Simulation summary

TiNiSi (space group F4̄3m) was studied in GGA-PBEsol, where its average volume per atom equals 14.0 A^3/atom. Experiment gives TiNiSi (Pnma) a volume of 13.19 Å³/atom (diffraction).

Within r²SCAN, Pd₃Cd₂ (space group I4/mmm) is found to have an average volume per atom of 16.5 A^3/atom.

Within WC, W₅Mo₄ (space group I4/mmm) (at p = 10 GPa) is found to have an average volume per atom of 15.2 A^3/atom.

Within r²SCAN, Mg₈RhBi₂ (space group C2/m) is found to have an average volume per atom of 22.8 A^3/atom.

Within rigid-ion Morse (force field), ordered Sn₀.₇₅Si₀.₂₅O₂ (space group Cmmm) is found to have an average volume per atom of 11.0 A^3/atom.

InBiSe₂ (space group R3m) was studied in r2SCAN+rVV10, where its average volume per atom equals 29.2 A^3/atom.

Ti₂Zn (space group Cmcm) was studied in r²SCAN, where its average volume per atom equals 16.1 A^3/atom.

MgGdCu₂ (space group Fm3̄m) was studied in HISS, where its average volume per atom equals 19.2 A^3/atom.

Within r²SCAN, NdAuAs₂ (space group Pnma) is found to have an average volume per atom of 21.9 A^3/atom.

La₃Pd₄Pb₄ (space group Immm) was studied in PET-OMAD-S (machine-learned potential) (remark: doubtful: it relaxed to a cell whose proportions differ from the given one's by over 8%), where its average volume per atom equals 24.3 A^3/atom.

Co₂WAl₂ (space group I4/mmm) was studied in PET-OMat-S (machine-learned potential), where its average volume per atom equals 13.7 A^3/atom.

A random alloy of Ca2Ge0.625Si0.375O4 (space group Pnma) was studied in r²SCAN, where its average volume per atom equals 14.2 A^3/atom.

Li₃La₃Pd₂PtSi₃ (space group Imm2) was studied in PET-OMAD-S (machine-learned potential), where its average volume per atom equals 19.2 A^3/atom.

Sn₅GeSi₅C (space group Cm) was studied in PET-OMat-S (machine-learned potential), where its average volume per atom equals 24.6 A^3/atom.

NaIn(TeO₃)₂ (space group Pbca) was studied in revPBE, where its average volume per atom equals 16.5 A^3/atom. As measured, it has a volume of 14.96 Å³/atom (298 K, diffraction).

Cs₂CuAuCl₆ (space group I4/mmm) was studied in PBEsol+D3(BJ), where its average volume per atom equals 25.1 A^3/atom.

Mo₃ZnSi₅ (space group P3₂21) was studied in r²SCAN, where its average volume per atom equals 13.6 A^3/atom.

Within r2SCAN+rVV10, PaGeSe3 (space group Pmc21) is found to have an average volume per atom of 28.6 A^3/atom.

Within HSE06+D3(BJ), ZrSn₂S₄Se₂ (space group P3m1) is found to have an average volume per atom of 22.4 A^3/atom.

Within r2SCAN+rVV10, KPt2Se3 (space group R-3m) is found to have an average volume per atom of 24.9 A^3/atom.

CsSbCl₆ (space group R3̄) ((0001) plane strained biaxially by +2.4%) was studied in mBEEF, where its average volume per atom equals 33.2 A^3/atom.

IrTe₆Cl₃ (space group R3̄c) was studied in HSE06+D3, where its average volume per atom equals 27.4 A^3/atom.

Within r²SCAN, Sc₆O (space group P3̄1m) is found to have an average volume per atom of 20.9 A^3/atom.

RbAgRhCl₆ (space group P312) was studied in r2SCAN+rVV10, where its average volume per atom equals 28.6 A^3/atom.

Within r²SCAN, Li₃UO₃N (space group C2/m) is found to have an average volume per atom of 11.2 A^3/atom.

Within HSE, TiTaNbC₃ (space group P3̄m1) is found to have an average volume per atom of 10.7 A^3/atom.

Within r²SCAN, Au₅Zn (space group P6̄2m) (uniaxial strain ε = -1.5% along [0001]) is found to have an average volume per atom of 17.0 A^3/atom.

Rb2KNpO5 (space group Immm) was studied in r²SCAN, where its average volume per atom equals 19.4 A^3/atom.

Pd₁₃Be₁₁Al₂ (space group Cmmm) was studied in r²SCAN, where its average volume per atom equals 11.6 A^3/atom.

Within r2SCAN+U, GdTiTaO₆ (space group Pna2₁) is found to have an average volume per atom of 11.9 A^3/atom.

ZrRuRhGa (space group F4̄3m) was studied in HISS, where its average volume per atom equals 15.1 A^3/atom.

Within PBEsol+D3(BJ), SiSbSe₃ (space group R3̄) is found to have an average volume per atom of 24.0 A^3/atom.